Simulation summary

Task: estimate the r2SCAN, harmonic, at constant volume result for ScHfN2 [R-3m, No. 166].
Answer: lattice specific heat at 298 K in the harmonic approximation (r2SCAN) 76.8 J/(mol K)

Q: What does r2SCAN, harmonic, at constant volume give for PdHg [P213]?
A: The lattice specific heat at 298 K in the harmonic approximation (r2SCAN) is 49.0 J/(mol K).

Task: estimate the r2SCAN, harmonic, at constant volume result for HgCd3As2I3 [Pa-3, No. 205] (element: Hg).
Answer: lattice specific heat at 298 K in the harmonic approximation (r2SCAN) 218.7 J/(mol K)

Q: What does r2SCAN, harmonic, at constant volume give for CaNi4P2 [P42/mnm, No. 136]?
A: The lattice specific heat at 298 K in the harmonic approximation (r2SCAN) is 156.1 J/(mol K).

Task: estimate the r2SCAN, harmonic, at constant volume result for berlinite (aluminium orthophosphate) (AlPO4).
Answer: lattice specific heat at 298 K in the harmonic approximation (r2SCAN) 90.0 J/(mol K)
Experiment gives it a heat capacity of 93.18 J/(mol K) (298.15 K, low-temperature calorimetry).

Q: What does r2SCAN+rVV10, harmonic, at constant volume give for Ag2InAlSe4 [I-4]?
A: The lattice specific heat at 298 K in the harmonic approximation (r2SCAN) is 188.0 J/(mol K).

Task: estimate the r2SCAN, harmonic, at constant volume result for PaNbO5 [Pbcm, No. 57] (element: O).
Answer: lattice specific heat at 298 K in the harmonic approximation (r2SCAN) 137.2 J/(mol K)

Q: What does r2SCAN+rVV10, harmonic, at constant volume give for PtCr2O8 [C2/m, No. 12]?
A: The lattice specific heat at 298 K in the harmonic approximation (r2SCAN) is 190 J/(mol K).

Task: estimate the r2SCAN, harmonic, at constant volume result for orthorhombic perovskite LaTmO3.
Answer: lattice specific heat at 298 K in the harmonic approximation (r2SCAN) 105.0 J/(mol K)

Task: estimate the r2SCAN, harmonic, at constant volume result for SrAu4Zn6 [P-6m2, No. 187].
Answer: lattice specific heat at 298 K in the harmonic approximation (r2SCAN) 267 J/(mol K)

Task: estimate the r2SCAN, harmonic, at constant volume result for MgGaAlO4 [P4122, No. 91].
Answer: lattice specific heat at 298 K in the harmonic approximation (r2SCAN) 119.7 J/(mol K)

Q: What does r2SCAN, harmonic, at constant volume give for CaAl2O4 [P63]?
A: The lattice specific heat at 298 K in the harmonic approximation (r2SCAN) is 119.7 J/(mol K).
Experimentally, CaAl2O4 (P21/c) has a heat capacity of 120.6 J/(mol K) (298 K).